PET-MAD, anharmonic (SCPH), at 300 K, on a structure that the potential relaxed and DFT didn't predicts that ZnWN2 (space group P63mc) (temperature: 300) has a SCPH atomic volume at 300 K using a machine learning interatomic potential of 10.56 Å^3/atom and a vibrational entropy at 300 K by SCPH in a learned potential of 73.2 J/(mol K). PET-OMAD, anharmonic (SCPH), at 300 K, on a structure that the potential relaxed and DFT didn't gives BaPdS2 (space group Cmcm) (temperature: 300) a SCPH atomic volume at 300 K using a machine learning interatomic potential of 25.19 Å^3/atom and a vibrational entropy at 300 K by SCPH in a learned potential of 142.4 J/(mol K). PET-OMat, anharmonic (SCPH), at 300 K (on a structure that the potential relaxed and DFT didn't) predicts that elpasolite cesium sodium lanthanum chloride (Cs2NaLaCl6) (temperature: 300) has a SCPH atomic volume at 300 K using a machine learning interatomic potential of 36.00 Å^3/atom and a vibrational entropy at 300 K by SCPH in a learned potential of 489 J/(mol K). PET-MAD, anharmonic (SCPH), at 300 K, on a structure that the potential relaxed and DFT didn't predicts that CsCu3S2 (space group P-3m1) (temperature: 300) has a SCPH atomic volume at 300 K using a machine learning interatomic potential of 27.87 Å^3/atom and a vibrational entropy at 300 K by SCPH in a learned potential of 241.8 J/(mol K). Experimentally, K3Bi (P63/mmc) has a standard entropy of 198 J/(mol K) (298 K). Experimentally, K3Bi (P63/mmc) has a volume of 45.17 Å³/atom (diffraction). PET-OMAD, anharmonic (SCPH), at 300 K (on a structure that the potential relaxed and DFT didn't) predicts that cubic K3Bi (space group Fm-3m) (temperature: 300) has a SCPH atomic volume at 300 K using a machine learning interatomic potential of 40.63 Å^3/atom and a vibrational entropy at 300 K by SCPH in a learned potential of 213.6 J/(mol K). PET-MAD, anharmonic (SCPH), at 300 K, on a structure that the potential relaxed and DFT didn't gives Na2Li2Ag2Se3 (space group I4mm) (temperature: 300) a SCPH atomic volume at 300 K using a machine learning interatomic potential of 21.27 Å^3/atom and a vibrational entropy at 300 K by SCPH in a learned potential of 342.9 J/(mol K). PET-OMAD, anharmonic (SCPH), at 300 K (on a structure that the potential relaxed and DFT didn't) predicts that KIF6 (space group R-3) (temperature: 300) has a SCPH atomic volume at 300 K using a machine learning interatomic potential of 18.12 Å^3/atom and a vibrational entropy at 300 K by SCPH in a learned potential of 280.8 J/(mol K). When CsAlSiO4 (Pna21) is measured, the volume is 16.22 Å³/atom (diffraction). PET-MAD, anharmonic (SCPH), at 300 K, on a structure that the potential relaxed and DFT didn't gives CsAlSiO4 (space group F-43m) (temperature: 300) a SCPH atomic volume at 300 K using a machine learning interatomic potential of 16.82 Å^3/atom and a vibrational entropy at 300 K by SCPH in a learned potential of 136.5 J/(mol K). PET-OMAD, anharmonic (SCPH), at 300 K (on a structure that the potential relaxed and DFT didn't) predicts that Ag2CaCdBr6 (space group R-3) (temperature: 300) has a SCPH atomic volume at 300 K using a machine learning interatomic potential of 28.20 Å^3/atom and a vibrational entropy at 300 K by SCPH in a learned potential of 488 J/(mol K). PET-OMat, anharmonic (SCPH), at 300 K, on a structure that the potential relaxed and DFT didn't predicts that Ba4BN3H2 (space group R-3m) (temperature: 300) has a SCPH atomic volume at 300 K using a machine learning interatomic potential of 24.23 Å^3/atom and a vibrational entropy at 300 K by SCPH in a learned potential of 291 J/(mol K). PET-OMAD, anharmonic (SCPH), at 300 K (on a structure that the potential relaxed and DFT didn't) predicts that MgIn2 (space group I4/mmm) (temperature: 300) has a SCPH atomic volume at 300 K using a machine learning interatomic potential of 24.16 Å^3/atom and a vibrational entropy at 300 K by SCPH in a learned potential of 141.6 J/(mol K). In experiments on CaMg(CO3)2 (R-3), the volume is 10.71 Å³/atom (diffraction) and the standard entropy is 155.2 J/(mol K) (298.15 K, evaluated compilation). PET-OMAD, anharmonic (SCPH), at 300 K, on a structure that the potential relaxed and DFT didn't predicts that dolomite calcium magnesium dicarbonate (CaMg(CO3)2) (space group R-3) (temperature: 300) has a SCPH atomic volume at 300 K using a machine learning interatomic potential of 10.76 Å^3/atom and a vibrational entropy at 300 K by SCPH in a learned potential of 158 J/(mol K). PET-OMAD, anharmonic (SCPH), at 300 K (on a structure that the potential relaxed and DFT didn't) gives TlAgF4 (space group R-3m) (temperature: 300) a SCPH atomic volume at 300 K using a machine learning interatomic potential of 14.64 Å^3/atom and a vibrational entropy at 300 K by SCPH in a learned potential of 199.8 J/(mol K). PET-OMAD, anharmonic (SCPH), at 300 K (on a structure that the potential relaxed and DFT didn't) predicts that AgPbI3 (space group R3c) (temperature: 300) has a SCPH atomic volume at 300 K using a machine learning interatomic potential of 37.09 Å^3/atom and a vibrational entropy at 300 K by SCPH in a learned potential of 292.0 J/(mol K). PET-MAD, anharmonic (SCPH), at 300 K (on a structure that the potential relaxed and DFT didn't) predicts that NaPd2H2 (space group P-3m1) (temperature: 300) has a SCPH atomic volume at 300 K using a machine learning interatomic potential of 11.61 Å^3/atom and a vibrational entropy at 300 K by SCPH in a learned potential of 126.0 J/(mol K). PET-OMAD, anharmonic (SCPH), at 300 K (on a structure that the potential relaxed and DFT didn't) predicts that KCdI3 (space group Cmcm) (temperature: 300) has a SCPH atomic volume at 300 K using a machine learning interatomic potential of 37.04 Å^3/atom and a vibrational entropy at 300 K by SCPH in a learned potential of 267.5 J/(mol K). PET-OMAD, anharmonic (SCPH), at 300 K, on a structure that the potential relaxed and DFT didn't gives K2SnSeO6 (space group Fm-3m) (temperature: 300) a SCPH atomic volume at 300 K using a machine learning interatomic potential of 12.06 Å^3/atom and a vibrational entropy at 300 K by SCPH in a learned potential of 225 J/(mol K). PET-OMat, anharmonic (SCPH), at 300 K (on a structure that the potential relaxed and DFT didn't) gives cubic manganese hexafluorozirconate (MnZrF6) (space group Fm-3m) (temperature: 300) a SCPH atomic volume at 300 K using a machine learning interatomic potential of 17.98 Å^3/atom and a vibrational entropy at 300 K by SCPH in a learned potential of 224.0 J/(mol K). PET-OMAD, anharmonic (SCPH), at 300 K, on a structure that the potential relaxed and DFT didn't gives Li2TlPb (space group Fm-3m) (temperature: 300) a SCPH atomic volume at 300 K using a machine learning interatomic potential of 21.51 Å^3/atom and a vibrational entropy at 300 K by SCPH in a learned potential of 170.8 J/(mol K). Experiment gives SrO (Fm-3m) a volume of 17.19 Å³/atom (298 K, diffraction) and a standard entropy of 54.4 J/(mol K) (298 K). PET-MAD, anharmonic (SCPH), at 300 K (on a structure that the potential relaxed and DFT didn't) predicts that rock-salt SrO (space group Fm-3m) (temperature: 300) has a SCPH atomic volume at 300 K using a machine learning interatomic potential of 17.44 Å^3/atom and a vibrational entropy at 300 K by SCPH in a learned potential of 54.6 J/(mol K). When SrBr2 (P4/n) is measured, the volume is 32.22 Å³/atom (diffraction) and the standard entropy is 141.4 J/(mol K) (298.15 K). PET-OMAD, anharmonic (SCPH), at 300 K (on a structure that the potential relaxed and DFT didn't) predicts that strontium dibromide (SrBr2) (space group Fm-3m) (temperature: 300) has a SCPH atomic volume at 300 K using a machine learning interatomic potential of 33.28 Å^3/atom and a vibrational entropy at 300 K by SCPH in a learned potential of 141.6 J/(mol K). PET-OMAD, anharmonic (SCPH), at 300 K (on a structure that the potential relaxed and DFT didn't) predicts that Na2AuBi (space group Cmcm) (temperature: 300) has a SCPH atomic volume at 300 K using a machine learning interatomic potential of 26.77 Å^3/atom and a vibrational entropy at 300 K by SCPH in a learned potential of 189.2 J/(mol K). PET-OMat, anharmonic (SCPH), at 300 K, on a structure that the potential relaxed and DFT didn't gives KCu3O4 (space group P4/mmm) (temperature: 300) a SCPH atomic volume at 300 K using a machine learning interatomic potential of 15.82 Å^3/atom and a vibrational entropy at 300 K by SCPH in a learned potential of 209.6 J/(mol K). PET-OMAD, anharmonic (SCPH), at 300 K (on a structure that the potential relaxed and DFT didn't) predicts that LiGe2SbTe4 (space group Cmmm) (temperature: 300) has a SCPH atomic volume at 300 K using a machine learning interatomic potential of 26.95 Å^3/atom and a vibrational entropy at 300 K by SCPH in a learned potential of 357.6 J/(mol K).